We ran SCAN on Cd₃Al₂S₅Se (space group R3) and found that its calculated smallest direct gap is 2.415 eV. We ran B3LYP on Pb2CdO2I2 (space group C2/m) and found that its calculated smallest direct gap is 3.680 eV. We ran DSH on CaHfF₆ (space group C2/m) and found that its calculated smallest direct gap is 14.06 eV. We ran r²SCAN on Ca2MoSeO8 (space group I-4) and found that its calculated smallest direct gap is 4.217 eV. We ran EV93 on RbClF (space group I4/mmm) and found that its calculated smallest direct gap is 3.298 eV. We ran HSE on zinc-blende gallium nitride (space group F4̄3m) ((110) in-plane biaxial strain of +1%) and found that its calculated smallest direct gap is 2.830 eV. When unstrained GaN (zincblende, F-43m) is measured, the band gap is 3.24 eV (300 K, direct). We ran HSE on GeSiC₂ (space group P4̄m2) ((001) in-plane biaxial strain of +2.4%) and found that its calculated smallest direct gap is 2.553 eV. When Al6AsSb5 (space group P3m1) is calculated with HISS, the calculated smallest direct gap is 1.399 eV. We ran DFT-LDA on molybdenum trioxide (MoO₃) (space group P6₃) ((101̄0) in-plane biaxial strain of -1.2%) and found that its calculated smallest direct gap is 2.505 eV. In experiments on MoO3 (orthorhombic alpha-MoO3, Pnma), the smallest direct gap is 3.2 eV (nanostructure, diffuse reflectance spectroscopy). When C₈H₆CrSe₄ (space group P1̄) is calculated with DD-RSH-CAM, the calculated smallest direct gap is 3.231 eV. When SnGeSi₂O₈ (space group Cmm2) is calculated with RS-DDH, the calculated smallest direct gap is 5.513 eV. We ran WC on In₂Al₃As₃P₂ (space group R3m) ((0001) in-plane biaxial strain of +1%) and found that its calculated smallest direct gap is 1.285 eV. When BeCdGe₂As₄ (space group I4̄) (+1% uniaxial deformation along [001]) is calculated with DSH+SOC, the calculated smallest direct gap is 0.989 eV. We ran LDA (VWN) on LaSF (space group P4/nmm) and found that its calculated smallest direct gap is 1.336 eV. Experiment gives it an optical gap of 3.0 eV (tetragonal, PbFCl type, diffuse reflectance). When Ga2AlAs3 (space group P3m1) (at 1 GPa) is calculated with WC, the calculated smallest direct gap is 0.741 eV. We ran GW (G0W0@r2SCAN) on BeCd₃S₄ (space group I4̄2m) and found that its calculated smallest direct gap is 2.909 eV. We ran HSE on AlB₄N₅ (space group R3m) (under 20 GPa) and found that its calculated smallest direct gap is 5.412 eV. We ran HISS+SOC on Cs₂SrF₄ (space group I4/mmm) ((001) biaxial strain, ε_∥ = +1%, ε_⊥ = 0) and found that its calculated smallest direct gap is 8.583 eV, its energy relative to the unstrained cell is 1.161 meV/atom and its mean in-plane stress, positive in tension is 0.751 GPa. When InAl₃Sb₄ (space group Cm) is calculated with r2SCAN+D4, the calculated smallest direct gap is 1.378 eV. We ran evGW@r2SCAN on GeSi₄ (space group I4̄m2) (under 0.5 GPa) and found that its calculated smallest direct gap is 1.139 eV. We ran rev-vdW-DF2+U on PbHg₂ZnSe₄ (space group R3m) (remark: doubtful: the gap is so narrow that the bands may be crossed or inverted) and found that its calculated smallest direct gap is 0.051 eV. We ran HSE on KLiS (space group P4/nmm) and found that its calculated smallest direct gap is 4.192 eV. When aluminum niobate (AlNbO₄) (space group Pnc2) (+0.8% uniaxial deformation along [100]) is calculated with HSE, the calculated smallest direct gap is 5.010 eV, the energy relative to the unstrained cell is 0.674 meV/atom and the uniaxial stress, positive in tension is 2.693 GPa. We ran PBE0 on ScGa₂AlN₄ (space group Pm) (under 6 GPa) and found that its calculated smallest direct gap is 4.957 eV.